Simulation summary

| crystal | space group | case | theory | remark | result | experimental value |
|---|---|---|---|---|---|---|
| uranous-uranic oxide | #189 | - | SevenNet-0 (machine-learned potential) | - | formation energy -3.26 eV per atom | U3O8 (alpha): formation enthalpy -3574.8 kJ/mol (298 K) |
| Mo1 Se2 Te6 W3 | #187 | absolute temperature 600 K | r2SCAN+rVV10 | - | frequency below which heat is carried in 100 nm grains (50%) 63 cm-1; frequency below which heat is carried in 100 nm grains (90%) 109 cm-1 | - |
| O8 Se2 Sr1 Zn1 | #148 | - | r2SCAN | - | rms displacement at 298 K (Sr, c) 0.140 Å; rms displacement at 298 K (Sr, perpendicular to c) 0.122 Å; rms displacement at 298 K (Zn, c) 0.101 Å; rms displacement at 298 K (Zn, perpendicular to c) 0.093 Å; rms displacement at 298 K (Se, c) 0.091 Å; rms displacement at 298 K (Se, perpendicular to c) 0.081 Å | - |
| F4 In1 Zn1 | #1 | - | r2SCAN | - | electron effective mass 0.94 electron masses | - |
| C4H14Br2N2NiO6 | P21/c | - | r2SCAN+U+rVV10 | - | volume 9.6 Å³ per atom | volume 9.97 Å³/atom (293 K, diffraction) |
| Ge2 O1 Sc4 | #139 | - | r2SCAN | - | electrons per atom (filled shells, Sc 3d) 1.8; band centre from the Fermi level (filled shells, Sc 3d) -2.50 eV; electrons per atom (filled shells, Ge 4s) 1.4; band centre from the Fermi level (filled shells, Ge 4s) -8.85 eV; electrons per atom (filled shells, Ge 4p) 3.5; band centre from the Fermi level (filled shells, Ge 4p) -2.56 eV | - |
| C5H9ErN2O8 | C2221 | - | r2SCAN+rVV10 | - | elastic constant (C11) 75.8 GPa; elastic constant (C12) 36.2 GPa; elastic constant (C13) 31.8 GPa; elastic constant (C22) 95.9 GPa; elastic constant (C23) 50.7 GPa; elastic constant (C33) 49.7 GPa | - |
| Ga2 Mg1 Rh2 Zn1 | #164 | - | HSE06 | - | calculated band gap 0.00 eV | - |
| Br8 Ce1 Rb1 Sn2 | #2 | - | r2SCAN+U | - | volume 39.0 Å³ per atom | - |
| Rh1 Ti3 | #63 | - | r2SCAN | - | resistivity times mean free path along worst axis 21.9 ×10⁻¹⁶ Ω m² | - |
| Cd1 Cu1 O1 S1 | #129 | - | HSE06 | doubtful: it relaxed to a cell whose proportions differ from the given one's by over 8% | lowest optical phonon at the zone centre (negative if imaginary) 15.94 cm⁻¹ | - |
| Hf1 Y4 Zn5 | #123 | - | r2SCAN | - | resistivity times mean free path along worst axis 30.7 ×10⁻¹⁶ Ω m² | - |
| Co5 Ni4 Pt4 | #87 | - | r2SCAN | - | elastic constant (C16) -28.8 GPa | - |
| V0.5Ti0.5O2 | #62 | randomly substituted solid solution | r2SCAN+U | - | mean nearest neighbour distances (V–O) 1.94 Å; mean nearest neighbour distances (Ti–O) 1.97 Å | - |
| Ca2 Se3 Sr1 | #164 | bromine-for-selenium substitution (Br_Se), Wyckoff 1b, (x, y, z) = (0, 0, 0.5) | HSE06 | - | transition level above valence band (+1/0) 2.92 eV; transition level below conduction band (+1/0) 0.05 eV | - |
| Ac2 Cd1 Mn1 O6 | #12 | - | r2SCAN+U | - | mean Bader basin volume (Cd) 12.7 Å³; mean Bader basin volume (Mn) 6.6 Å³; mean Bader basin volume (Ac) 20.7 Å³; mean Bader basin volume (O) 12.4 Å³ | - |
| Co1 Ir1 Ti2 | #123 | - | r2SCAN | - | states at Fermi level with spin-orbit coupling 0.49 per eV per atom; cohesive energy with spin-orbit coupling 5.78 eV/atom | - |
| C1 Rh6 Y2 | #225 | - | r2SCAN | - | states at the Fermi level per eV per atom of its element (Y 4d) 0.19; states at the Fermi level per eV per atom of its element (Rh 4d) 0.85; states at the Fermi level per eV per atom of its element (C 2p) 0.14 | - |
| Ra2 Si1(1 1 0) | #225 | d_slab = 11.4 Å | r2SCAN | - | mean distance to the nearest neighbour 3.426 Å; distance between the film's outermost nuclei 8.764 Å; shortest distance between two atoms 3.387 Å | - |
| Sr2CuO2F2 | I4/mmm | - | r2SCAN | - | mean on site force constant (Sr) 135 N/m; mean on site force constant (Cu) 181 N/m; mean on site force constant (O) 118 N/m; mean on site force constant (F) 82 N/m | - |
| Cu1 Rb2 Se4 Ta1 | #70 | cobalt-for-tantalum substitution (Co_Ta) | HSE06 | - | transition level above valence band (+1/0) 0.02 eV; transition level below conduction band (+1/0) 2.88 eV; transition level above valence band (0/-1) 0.81 eV; transition level below conduction band (0/-1) 2.10 eV; transition level above valence band (-1/-2) 1.99 eV; transition level below conduction band (-1/-2) 0.91 eV | - |
| YNiRh2Si2 | Imma | - | r2SCAN | - | volume 15.0 Å³ per atom | - |
| Cu1 La4 Li1 O8(0 1 0) | #65 | terminated by O over O and 2 La | r2SCAN | - | outer atoms move out from slab middle (O) 0.00 Å | - |
| NaMgMoF6 | P-31c | - | r2SCAN+U | - | volume 13.1 Å³ per atom | - |